Computed values

r²SCAN run on rhombohedral SrSn2 in R-3m, #166 finished: unscreened plasma energy of free electrons = 1.48 eV, least unscreened plasma energy over polarisations = 1.30 eV, lowest plasmon = 12.14 eV, interband onset = 0.94 eV, sunlight absorbed by an opaque piece = 54 %, daylight through a 10 nm film = 16 %
r²SCAN run on orthorhombic SrBiF5 in Pbcm, #57 finished: formation energy = -3.29 eV/atom
sX-LDA run on orthorhombic Pb2Sb2O4BrCl in Amm2, #38, +0.8% uniaxial strain along [001] finished: calculated band gap = 2.56 eV
r²SCAN run on monoclinic MnNiSi2 in Cm, #8 finished: nearest neighbours (Mn–Si) = 2.35 Å, nearest neighbours (Ni–Si) = 2.36 Å
N12 run on K2PbMnV2O8 in P-3m1 finished: calculated band gap = 1.59 eV
HSE06 run on Ba3SrO4 in Cmmm finished: calculated band gap = 3.39 eV
r²SCAN run on orthorhombic Sr5Pt2Au2 in Cmce, #64 finished: plasma frequency = 2.09 eV, rms Fermi velocity = 3.34 ×10⁵ m/s, resistivity times mean free path = 41.6 ×10⁻¹⁶ Ω m², lowest plasma frequency = 2.03 eV, highest plasma frequency = 2.20 eV, resistivity times mean free path along best axis = 39.8 ×10⁻¹⁶ Ω m²
HSE06 run on Rb2ZnSnSe4 in I-42m finished: calculated least direct gap = 2.79 eV, calculated band gap with spin-orbit coupling = 2.61 eV, calculated least direct gap with spin-orbit coupling = 2.65 eV
r²SCAN run on marcasite-type nickel diantimonide, (1 0 1) slab, top layer Sb, then Ni finished: outer atoms move out from slab middle (Sb) = -0.17 Å
r²SCAN run on orthorhombic ScZrZn2 in Cmcm, #63 finished: plasma frequency = 2.75 eV, rms Fermi velocity = 2.94 ×10⁵ m/s, resistivity times mean free path = 21.6 ×10⁻¹⁶ Ω m², lowest plasma frequency = 2.51 eV, highest plasma frequency = 3.01 eV, resistivity times mean free path along best axis = 17.5 ×10⁻¹⁶ Ω m²
r²SCAN run on chalcopyrite zinc silicon diarsenide in I-42d, #122 finished: density = 4.71 g/cm³, energy above competing phases = -107 meV/atom, cohesive energy = 3.24 eV/atom; vs experiment: density = 4.7 g/cm³ (chalcopyrite)
r²SCAN run on tetragonal BaSn2 in I41/amd, #141 finished: interband ε2 (0.5 eV) = 28, interband ε2 (0.75 eV) = 36, interband ε2 (1 eV) = 37, interband ε2 (1.25 eV) = 24, interband ε2 (1.5 eV) = 14, interband ε2 (2 eV) = 8.5
HSE06+SOC run on In0.0625Al0.9375P/AlAs0.25P0.75 on In0.25Al0.75P(001) finished: electron barrier from the first layer into the second = 0.027 eV, hole barrier from the first layer into the second = -0.088 eV, calculated first layer's gap = 2.082 eV, calculated second layer's gap = 2.021 eV
HSE06 run on Ag0.5Cu0.5InSe2 in I-42d, random alloy finished: calculated band gap = 0.83 eV; vs experiment: Ag0.5Cu0.5InSe2 (alloy, I-42d): band gap = 1.09 eV (film, 300 K, optical transmission)
LDA run on hexagonal CsCuTe in P63/mmc, #194 finished: calculated band gap = 0.37 eV
the study of a defect in DD-RSH-CAM (with r2SCAN's lattice and size correction) run on orthorhombic Al2SnO4 in Ama2, #40, Zn in an interstitial position finished: defect's donor level by DD-RSH-CAM, below the conduction-band bottom = 1.87 eV, defect's acceptor level by DD-RSH-CAM, above the valence-band top = 4.27 eV, defect's deepest level by DD-RSH-CAM, from the nearer band edge = 1.87 eV
HSE06 run on tetragonal NbRh8 in I4/mmm, #139, (1 0 0) slab, 8.1 Å film (remark: doubtful: it includes the strain energy of another functional's geometry) finished: surface energy = 2.61 J/m2
r2SCAN with hybrid band edges run on a-Mg0.9Er0.1O1.05/Si interface (remark: a learned potential made the glass; this method failed its lab check; 4f levels left out) finished: electron barrier = 1.345 eV, hole barrier = 3.266 eV
r2SCAN+rVV10 run on rhombohedral PdCoO2(01-12)/hexagonal Ta4AlC3(0001) interface finished: work of separation = 3.99 J/m², shortest distance across = 1.96 Å, contact potential = 0.16 eV
r²SCAN run on Sr2MgRuO6 in C2/m finished: states at the Fermi level per eV per atom of its element (Sr 4d) = 0.063, states at the Fermi level per eV per atom of its element (Ru 4d) = 1.38, states at the Fermi level per eV per atom of its element (O 2p) = 0.35
HSE06 run on monoclinic HoCu2O4 in C2/c, #15 (remark: 4f levels left out) finished: calculated band gap = 1.83 eV
r2SCAN+rVV10 with HSE06 band edges run on monoclinic Ag2CdGeTeSe3 in Cm, #8, Sb at the Ge position finished: zero phonon line (hole capture at charge 0) = 0.47 eV, relaxation energy (hole capture at charge 0) = 0.25 eV, mean phonon energy (hole capture at charge 0) = 17 meV, lower bound on the Huang Rhys factor (hole capture at charge 0) = 14.3, classical barrier to nonradiative capture (hole capture at charge 0) = 0.05 eV
HSE06 run on monoclinic Rb2SiOS2 in C2/m, #12 finished: calculated least direct gap = 4.63 eV, calculated band gap with spin-orbit coupling = 4.58 eV
r²SCAN run on tetragonal Ca2Rh3PtSb4 in P-4m2, #115 finished: resistivity times mean free path along worst axis = 39.5 ×10⁻¹⁶ Ω m²
r2SCAN+rVV10 run on amorphous In66Zn34 oxide (remark: a learned potential made the glass) finished: harmonic heat capacity (100 K) = 0.184 J/(g K), harmonic heat capacity (150 K) = 0.262 J/(g K), harmonic heat capacity (200 K) = 0.320 J/(g K), harmonic heat capacity (250 K) = 0.362 J/(g K), harmonic heat capacity (300 K) = 0.391 J/(g K), harmonic heat capacity (400 K) = 0.427 J/(g K)
r²SCAN run on hexagonal La5Pb3P in P63/mcm, #193 finished: field gradient Vzz (Pb) = 24.1 ×10²¹ V/m², field gradient's asymmetry (Pb) = 0.07, field gradient Vzz (P) = -0.91 ×10²¹ V/m², field gradient's asymmetry (P) = 0.00
r²SCAN run on CrMn4Ru in C2 finished: volume = 13.9 Å³/atom
r²SCAN run on Cs2KCdF6 in Fm-3m finished: mean field temperature = 400 K, Curie Weiss temperature = 382 K, magnon bandwidth = 2080 meV
r2SCAN+rVV10 run on Zn(0001) contact to single-layer MoSSe (Se side down) finished: unrelaxed work of separation = 0.473 J/m², spacing = 3.218 Å, work function of the contact = 4.182 eV, change of vacuum level on adding the sheet = 0.834 eV
r2SCAN+rVV10 shifted to the HSE06 gap run on orthorhombic Li(NH3)I in Cmc21, #36 finished: refractive index at 589 nm (along a) = 1.76, refractive index at 589 nm (along b) = 1.75, refractive index at 589 nm (along c) = 1.72
r²SCAN run on monoclinic niobium diarsenide in C2/m, #12 finished: mean distance from As to its nearest neighbour = 2.578 Å
r2SCAN shifted to the HSE06 gap+SOC run on monoclinic C8H20I4N2Pb in P21/c, #14 finished: calculated onset above band gap = 0.00 eV, onset of direct absorption at 10 per μm = 2.78 eV, direct absorption at 589 nm = 0.84 per μm, efficiency of an ideal solar cell 0.5 μm thick by direct absorption = 22.1 %